Calculated properties

Compound & Symmetry & System & measured & Theory & Calculated bandgap [eV] \\
\hline
tetragonal PbGe$_3$ & P-4m2 & on the lattice of SnGe3 & - & HSE06 & 0.00 \\
trigonal RbPbTlBr$_6$ & P312 & - & - & HSE06 & 2.35 \\
CuAu-ordered CuInTe2 & P-4m2 & - & CuInTe2 (I-42d): band gap 1.06 eV & r2SCAN+D3(BJ)-ATM & 0.36 \\
orthorhombic VO(AsO$_4$) & Pnma & - & - & HSE06 & 3.58 \\
tetragonal Ti$_4$ZnRh & P4/mmm & 1 + 1 superlattice & - & LDA & 0.00 \\
orthorhombic SrSnO$_3$ & Imma & at 5 GPa & SrSnO3 (Pnma): optical gap 3.88 eV (298 K, direct allowed, undoped sample, UV-visible absorption) & GGA-PBEsol & 2.15 \\
monoclinic ordered Cs$_{0.5}$K$_{0.5}$O & C2/c & - & - & GGA-PBEsol & 2.12 \\
Ti4GaC2S & P-6m2 & - & - & r²SCAN & 0.00 \\
tetragonal AgNaIn$_2$Te$_4$ & I-42m & - & - & TASK & 1.23 \\
rhombohedral KBO$_2$ & R-3c & - & - & HSE06 & 5.87 \\
tetragonal Ba$_2$Sr$_2$Zr$_3$O$_8$Se$_2$ & I4/mmm & - & - & r²SCAN & 2.21 \\
monoclinic Ca$_2$NiIrO$_6$ & P2$_1$/c & - & - & HSE06 & 1.86 \\
CuInSiS4 & I-4 & - & - & HSE06 & 2.72 \\
Sn2InSbSe5 & Cmc21 & sheet, 2 layers & - & HSE12s & 1.23 \\
Na$_3$Sc$_2$V$_3$O$_{12}$ garnet & - & - & - & HSE06 & 4.80 \\
K2Na2MgZn3P4 & Fmm2 & +3% uniaxial strain along [100] & - & HSE06 & 1.57 \\
cubic NbPtCu$_4$ & F-43m & +2.4% biaxial strain in the (001) plane & - & r²SCAN & 0.00 \\
monoclinic AgIn$_4$Ga$_5$ & C2 & - & - & r²SCAN & 0.00 \\
tetragonal CdFeI$_4$ & I-4 & - & - & HSE06 & 3.13 \\
monoclinic NaTlCaO$_3$ & P2$_1$/m & - & - & HSE06 & 2.22 \\
Cs2Cd3Cl8 & C2/m & - & - & r2SCAN+rVV10 & 4.23 \\
trigonal CsPbMgCl$_6$ & P312 & - & - & HSE06 & 0.76 \\
rhombohedral MgBr$_2$ & R-3m & - & MgBr2 (P-3m1): band gap 8.2 eV & HSE06 & 5.60 \\
monoclinic Cu$_2$PdBr$_8$ & C2/m & - & - & HSE06 & 0.56 \\
orthorhombic ordered Hg$_{0.5}$Cd$_{0.5}$S & Pna2$_1$ & - & - & HSE06 & 1.32 \\
monoclinic Mg$_3$Zn$_3$GeO$_8$ & C2/m & - & - & HSE06 & 4.00 \\
tetragonal In$_5$GaAs$_6$ & P-4m2 & - & - & B3PW91 & 0.69 \\
L12 NbCo$_3$ & Pm-3m & - & - & LDA+SOC & 0.00 \\
orthorhombic Ni$_2$Te & Cmcm & - & - & optB86b-vdW & 0.00 \\
rhombohedral Cu$_{13}$Mg$_6$Co$_3$RhSb$_3$O$_{26}$ & R3 & - & - & r2SCAN+U & 1.27 \\
C-type CrP$_3$O$_9$ & - & - & - & HSE06 & 5.21 \\
In2V3Cl8 & C2/m & - & - & HSE06 & 3.25 \\